DFT results

Q: What does r²SCAN give for hexagonal intermetallic SrMg₆Ag₄ (P6̄m2, No. 187)?
A: The minimum magnesium–silver bond distance d_min is 2.73 Å and the minimum strontium–magnesium bond distance d_min is 3.58 Å.

Q: What does r2SCAN+rVV10 give for monoclinic Cs₂Bi₂PaTe₆ (cesium bismuth protactinium telluride) (C2/m, No. 12)?
A: The EFG tensor eigenvalue Vzz for Cs is -8.15 ×10²¹ V/m², the η of the EFG at Cs is 0.11, the magnitude of CQ(Cs) is 0.676 MHz, the max. NQR freq. (Cs) is 0.145 MHz, the EFG tensor eigenvalue Vzz for Bi is -6.37 ×10²¹ V/m² and the η of the EFG at Bi is 0.39.

Task: estimate the BEEF-vdW result for the (110) surface plane of orthorhombic nickel germanide (8.7 Å thick film).
Answer: E_vac − EF 4.67 eV

Task: estimate the HSE result for B5AlN4P2 (R3).
Answer: calculated lowest direct band-gap energy E_dir 3.636 eV and median optical transition energy 8.229 eV

Task: estimate the r2SCAN with HSE06 band edges result for Se vacancy in CuBeGaSe3 (Cm) (site 2a at 0.49 0 0.73).
Answer: (0/-) level relative to the valence band maximum 1.23 eV and (0/-) level's depth below the conduction band minimum 0.56 eV

Task: estimate the GGA-PBEsol result for rhombohedral intermetallic Sc₄Rh₂AuCu (R3̄m, No. 166).
Answer: V/N 17.0 Å^3/atom

Q: What does r²SCAN give for trigonal ZrTiInN (zirconium titanium indium nitride) (P3̄m1, No. 164)?
A: The interband ε2 at 3 eV is 13 and the interband ε2 at 5 eV is 11.

Task: estimate the r²SCAN result for SrIrAlSi2 (I-4m2).
Answer: magnitude of CQ(Al) 1.62 MHz, max. NQR freq. (Al) 0.487 MHz and EFG tensor eigenvalue Vzz for Si 2.03 ×10²¹ V/m²

Task: estimate the r²SCAN result for orthorhombic Na₃NpO₄ (sodium neptunium oxide) (Fmmm, No. 69).
Answer: rms vibrational amplitude of Na in the a direction at 298 K 0.102 Å, u_rms(Na) along b at 298 K 0.190 Å, root mean square atomic displacement (Na, ∥ c, 298 K) 0.102 Å, rms vibrational amplitude of Np in the a direction at 298 K 0.064 Å, u_rms(Np) along b at 298 K 0.077 Å and root mean square atomic displacement (Np, ∥ c, 298 K) 0.059 Å

Task: estimate the r2SCAN+rVV10 with HSE06 band edges result for As on Ga's site in Ga4SbAs3 (P-43m) (in the growth that favours it most) (remark: further charges may be stable).
Answer: formation energy at the VBM for charge state +2 1.61 eV, formation energy at the VBM for charge state +1 1.70 eV and formation energy at the VBM for charge state 0 2.15 eV

Q: What does r²SCAN give for tetragonal intermetallic LaHfPt₂Al (I4̄m2, No. 119)?
A: The ρλ along the worst axis is 48.7 ×10⁻¹⁶ Ω m².

Task: estimate the r²SCAN result for tetragonal Al₂PdIrNi₂Ti₂ (P4̄m2, No. 115).
Answer: stiffness coefficient c11 293 GPa, stiffness coefficient c12 101 GPa, stiffness coefficient c13 179 GPa, stiffness coefficient c33 206 GPa, stiffness coefficient c44 104 GPa and stiffness coefficient c66 23.0 GPa

Task: estimate the r²SCAN result for orthorhombic intermetallic LaAuZn₂ (Amm2, No. 38).
Answer: ρλ along the worst axis 21.4 ×10⁻¹⁶ Ω m²

Q: What does r2SCAN+rVV10 give for Cu5Sn2Te7 (C2)?
A: The total magnetic moment per atom is 0.00 Bohr magnetons per atom.

Task: estimate the r2SCAN+rVV10 result for monoclinic C₁₆H₁₃BBrNO₂ (P2₁, No. 4).
Answer: formation energy from the elements -0.16 eV/atom

Q: What does HSE give for the (110) surface plane of orthorhombic La₂CuO₄ (lanthanum cuprate) (Cmce, No. 64) (outermost layer Cu, subsurface La, from the bulk band edges)?
A: The E_vac − E_VBM is 5.16 eV.

Task: estimate the r2SCAN+rVV10 result for monoclinic ordered Y₃RhTe₁.₅S₀.₅ (C2/m, No. 12).
Answer: plasma frequency 2.36 eV, rms electron group velocity at EF 3.25 ×10⁵ m/s, resistivity–mean free path product (ρλ) 30.3 ×10⁻¹⁶ Ω m², lowest free-carrier plasma energy 2.15 eV, ħω_p (max) 2.70 eV and ρ0λ along the best axis 24.9 ×10⁻¹⁶ Ω m²

Q: What does r2SCAN+U give for MgNiGa4O8 (R3m)?
A: The calculated direct band gap is 2.23 eV.

Task: estimate the r2SCAN with HSE06 band edges result for lanthanum on the calcium site in monoclinic Ca₂LaNbO₆ (calcium lanthanum niobium oxide) (Pc, No. 7) (Wyckoff site 2a, x = 0, y = 0.19, z = 0) (remark: further charges may be stable).
Answer: emission bandwidth at 300 K for hole capture by a center of charge 0 0.65 eV

Q: What does r²SCAN give for the (110) surface plane of monticellite (calcium magnesium orthosilicate) (Pnma, No. 62) (outermost layer SiO, subsurface 2 O and O, from the bulk band edges)?
A: The E_vac − E_VBM is 6.94 eV.

Q: What does r²SCAN give for rutile ruthenium dioxide?
A: The combined compliance S11 + S12 (0 K) is 2.59 1/TPa, the S13 at 0 K is -0.96 1/TPa and the S33 at 0 K is 2.65 1/TPa.

Task: estimate the r²SCAN result for tetragonal ScRh₂Si₂ (scandium rhodium silicide) (I4/mmm, No. 139).
Answer: C_abs/V of a small sphere in water (400–700 nm) 20 μm²/μm³ and C_abs/V of a small sphere in water (700–1350 nm) 5.0 μm²/μm³

Task: estimate the r2SCAN+rVV10 result for rhombohedral GaNpCl₄ (gallium neptunium chloride) (R3̄m, No. 166).
Answer: formation energy from the elements -1.88 eV/atom

Q: What does r²SCAN give for W2MoSi6 (C222)?
A: The formation energy from the elements is -0.31 eV/atom.

Q: What does LDA give for an atomically thin sheet of monoclinic V₂CdBr₆ (vanadium cadmium bromide) (C2/m, No. 12) (thickness of 2 layers) (remark: not the ground state)?
A: The cleavage energy Ecl is 0.15 J/m2.

Q: What does r²SCAN give for tetragonal intermetallic Ta₂Cu (I4/mcm, No. 140)?
A: The interband ε2 at 3 eV is 17 and the interband ε2 at 5 eV is 12.

Task: estimate the MEAM (force field) result for L12 Pt₃Fe (-1.5% [110] uniaxial strain) (remark: not the ground state).
Answer: V/N 14.1 Å^3/atom
In experiments on unstrained Pt3Fe (Pm-3m), the volume is 14.42 Å³/atom (diffraction).

Task: estimate the GGA-PBEsol result for a (100)-oriented film of YbRu₂Si₂ (ytterbium ruthenium silicide) (~8 Å thick, outermost Ru replaced by Au) (remark: doubtful).
Answer: E_vac − EF 4.42 eV

Q: What does r2SCAN+rVV10 give for orthorhombic Ra₅Po₄S (Immm, No. 71)?
A: The minimum radium–sulfur bond distance d_min is 3.38 Å and the minimum radium–polonium bond distance d_min is 3.59 Å.

Q: What does r2SCAN+rVV10 give for rhombohedral Ta₃CSe₃ (R3̄, No. 148)?
A: The V/N is 18.4 Å^3/atom.

Task: estimate the r²SCAN result for monoclinic Ba₅SrO₆ (barium strontium oxide) (C2/m, No. 12).
Answer: formation energy relative to the convex hull 13 meV atom⁻¹, cohesive energy per atom 5.20 eV/atom and ρ_calc 5.85 g/cm^3

Task: estimate the r2SCAN+SOC result for free holes in cubic CoP₃ (cobalt triphosphide) (Im3̄, No. 204) (remark: The undoped crystal's own electrons and holes change the coefficient by 10 μV/K or more up to 10¹⁹ per cm³ at 300 K, up to 10¹⁹ at 600 K and up to 10²⁰ at 900 K, and the second set's often at heavier doping and lower temperature too. Those values hang on the overlap, and on giving electrons and holes the same relaxation time. r2SCAN can close a real gap. HSE06 gives these bands a gap of 0.17 eV).
Answer: Seebeck coefficient S at T = 300 K and doping concentration 1e+18 cm⁻³ 0 μV K⁻¹, Seebeck coefficient S at T = 300 K and doping concentration 1e+19 cm⁻³ 23 μV K⁻¹ and Seebeck coefficient S at T = 300 K and doping concentration 1e+20 cm⁻³ 28 μV K⁻¹